First-principles data

monoclinic Tl2NpPu2S6 (space group C2/m, no. 12) was studied in r2SCAN+rVV10, where its volume equals 28.8 Å³ per atom.
Within DFT (PBEsol), orthorhombic Mn5PtC2 (space group Immm, no. 71) is found to have a volume of 9.9 Å³ per atom.
tetragonal Ag2PoI4 (space group I4/m, no. 87) was studied in r2SCAN+rVV10, where its volume equals 35.6 Å³ per atom.
Within PET-MAD-S 1.6 (machine-learned potential), In2TiF6 (space group P-3m1) is found to have a volume of 16.0 Å³ per atom.
Within r2SCAN+rVV10, orthorhombic Zn2SbN3 (space group Imm2, no. 44) is found to have a volume of 12.8 Å³ per atom.
PdPt14Cu (space group Amm2) was studied in DFT (r2SCAN), where its volume equals 15.1 Å³ per atom.
rock-salt ScSe (space group Fm-3m) (-4.5% biaxial strain in the (111) plane) was studied in DFT (r2SCAN), where its volume equals 19.7 Å³ per atom. When unstrained ScSe (Fm-3m) is measured, the volume is 20.09 Å³/atom (diffraction).
Within DFT (r2SCAN), MnRu2Se5 (space group Cmc21) is found to have a volume of 18.2 Å³ per atom.
hexagonal K5AgP2 (space group P63/mmc, no. 194) was studied in DFT (r2SCAN), where its volume equals 32.7 Å³ per atom.
Within DFT (r2SCAN), rhombohedral Ag6PbF12 (space group R-3, no. 148) is found to have a volume of 15.4 Å³ per atom.
tetragonal Sc2TiIr3 (space group P4/mmm, no. 123) was studied in DFT (r2SCAN), where its volume equals 16.1 Å³ per atom.
Within DFT (r2SCAN), La3Ni3Sb4 (space group I-43d) is found to have a volume of 23.3 Å³ per atom.